First-principles data

Calculations on LaAuSn2 (Immm) with r2SCAN yield a volume of 26.4 Å³ per atom.

Calculations on Zr on Sc's site in Sc2SeS2 (Immm) with HSE06 yield a transition level above valence band (+1/0) of 2.05 eV and a transition level below conduction band (+1/0) of 0.08 eV.

Calculations on MgInVCl6 (C2) with r²SCAN+U+rVV10 yield a hole mass (at 2° from the normal to the ab plane) of 0.53 m_e, a hole mass (at 2° from a) of 0.83 m_e and a hole mass (along b) of 1.4 m_e.

With r²SCAN shifted to the HSE06 gap + spin-orbit coupling, we obtain for Tl$_{2}$BeGeTe$_{4}$ (I$\bar{4}$2m) a calculated onset above band gap of 0.38 eV, an onset of direct absorption at 10 per μm of 1.52 eV, a direct absorption at 589 nm of 26 per μm and an efficiency of an ideal solar cell 0.5 μm thick by direct absorption of 15.9 %.

Calculations on HfTiZnAl (P4mm) with r2SCAN yield an interband ε2 (0.5 eV) of 66, an interband ε2 (0.75 eV) of 62, an interband ε2 (1 eV) of 37, an interband ε2 (1.25 eV) of 26, an interband ε2 (1.5 eV) of 22 and an interband ε2 (2 eV) of 19.

With r²SCAN shifted to the HSE06 gap, we obtain for YSc$_{2}$N$_{3}$ (Immm) a refractive index at long wavelengths of 2.95, an electronic permittivity of 8.68, a refractive index at 589 nm of 3.33, a birefringence at long wavelengths of 0.044, a birefringence at 589 nm of 0.194 and an onset of direct absorption at 1 per μm of 1.59 eV.

Calculations on the (101) surface of rutile TiO2 (P42/mnm) (ending in O over Ti) with r2SCAN yield a tensile surface stress averaged over directions of 0.4 N/m.

Calculations on electrons in the conduction band of beta-barium metaphosphate with HSE06 + spin-orbit coupling yield a highest power factor over relaxation time (300 K) of 2.9 ×10¹⁰ W/(m K² s), a highest power factor over relaxation time (600 K) of 8.1 ×10¹⁰ W/(m K² s) and a highest power factor over relaxation time (900 K) of 14 ×10¹⁰ W/(m K² s).

Calculations on In$_{4}$Ga$_{2}$AlAsSb$_{6}$ (Cm) with HISS yield a volume of 30.8 Å³ per atom.

With r²SCAN+rVV10, we obtain for Pb$_{2}$Bi$_{2}$Te$_{2}$Se$_{3}$ (P$\bar{3}$m1) a density of 7.83 g/cm³, an energy above competing phases of 0 meV/atom and a cohesive energy of 3.20 eV/atom.

With r2SCAN, we obtain for Yb3GeO (Pnma) a volume of 20.3 Å³ per atom. Experimentally, it has a volume of 21.44 Å³/atom (diffraction).

Calculations on α-lead(II) oxide (P4/nmm) (+2% uniaxial strain along [110], other dimensions held) with rVV10 yield an energy relative to the unstrained cell of 3.023 meV/atom and a uniaxial stress, positive in tension of 2.290 GPa.